| formula | space group | system | functional | remark | result | expt. |
|---|---|---|---|---|---|---|
| delafossite YCuO2 | R-3m | - | DD-r2SCANH with spin-orbit coupling | - | Eg^dir − Eg (DD-r2SCANH) 0.09 eV | - |
| ScTlSe₂ | I4/mcm | - | vdW-DF2 | - | enthalpy of formation -1.29 eV atom⁻¹ | - |
| Ag₂CuCo | Fm-3m | - | PBEsol | - | electronic density of states near the Fermi level (within about 0.2 eV) 1.534 states/eV per atom; average Fermi velocity 1.750 10⁵ m/s; near-EF spin polarization -79.91 %; maximum spin magnetic moment on a single atom 1.608 μB; orientationally averaged unscreened plasma frequency 6.145 eV; ⟨ρλ⟩ (orientational average) 7.237 10⁻¹⁶ Ω m² | - |
| ordered In₀.₅Ga₀.₅P₀.₅Sb₀.₅ | Pmm2 | (001) biaxial strain, ε∥ = +2%, ε⊥ = 0 | B3PW91 | doubtful: the run may have ended in a false, metastable or unconverged electronic or spin state | theoretical minimum vertical band gap 0.405 eV | - |
| PtK₂P₂ | Cmcm | - | PBE | - | mean atomic volume 27.3 Å³/atom | - |
| face-centered cubic rhenium | - | - | LDA | - | mean atomic volume 14.4 Å³/atom | Re (P63/mmc): volume = 14.71 Å³/atom (diffraction) |
| ordered Zr₀.₅Ti₀.₅N | R-3m | - | r2SCAN | - | G 166.7 GPa; Young's modulus (Y) 415 GPa | - |
| PdBeF₆ | P4/n | - | r2SCAN+rVV10 | - | magnetic moment per atom 0.00 μ_B/atom | - |